BiTaO4 in Cmc21 was studied in r²SCAN, where its V/N equals 13.9 Å^3/atom. Experimentally, BiTaO4 (Pnna) has a volume of 13.72 Å³/atom (diffraction). orthorhombic KC4N3 in Pmmn was studied in r²SCAN, where its V/N equals 18.2 Å^3/atom. Within r²SCAN, L11 PtCo is found to have a V/N of 13.4 Å^3/atom. When PtCo (P4/mmm) is measured, the volume is 13.34 Å³/atom (diffraction). Within PET-MAD-S 1.6 (machine-learned potential), rhombohedral Nb4ZrC2N3 in R3m ((0001) biaxial strain, ε = +1.6%) is found to have a V/N of 11.6 Å^3/atom. Within r²SCAN, zircon ThGeO4 is found to have a V/N of 14.4 Å^3/atom. In the lab, it shows a volume of 14.24 Å³/atom (diffraction). cubic Rb2S was studied in PET-MAD-S 1.6 (machine-learned potential), where its V/N equals 38.9 Å^3/atom. In experiments on Rb2S (Fm-3m), the volume is 37.31 Å³/atom (diffraction). orthorhombic Au3Cs3Sb2 in Cmce was studied in r²SCAN, where its V/N equals 40.1 Å^3/atom. trigonal Sn2SrSb2 in P-3m1 was studied in r²SCAN, where its V/N equals 34.0 Å^3/atom. Within HSEsol, K2LiScP2 in Ibam is found to have a V/N of 24.8 Å^3/atom. CsCl-type GaIr was studied in r²SCAN, where its V/N equals 13.9 Å^3/atom. Measurements on GaIr (Pm-3m) find a volume of 13.55 Å³/atom (diffraction). cubic Zn5Sm in F-43m was studied in r2SCAN+rVV10, where its V/N equals 17.1 Å^3/atom. Measurements on Zn5Sm (P6/mmm) find a volume of 17.68 Å³/atom (diffraction). Within GGA-PBE, B1 HfN (+1.6% uniaxial strain parallel to [110]) is found to have a V/N of 11.7 Å^3/atom. Measurements on unstrained HfN (Fm-3m) find a volume of 11.53 Å³/atom (diffraction). Within r²SCAN, Hf3B4C in P63/mmc is found to have a V/N of 10.5 Å^3/atom. Within r²SCAN, monoclinic MnFeO5P in C2/c is found to have a V/N of 11.3 Å^3/atom. cubic TiTa3C4 in Pm-3m was studied in r²SCAN, where its V/N equals 10.9 Å^3/atom. Within r²SCAN, hexagonal Pd5Ca in P6/mmm is found to have a V/N of 17.9 Å^3/atom. Measurements on it find a volume of 16.15 Å³/atom (diffraction).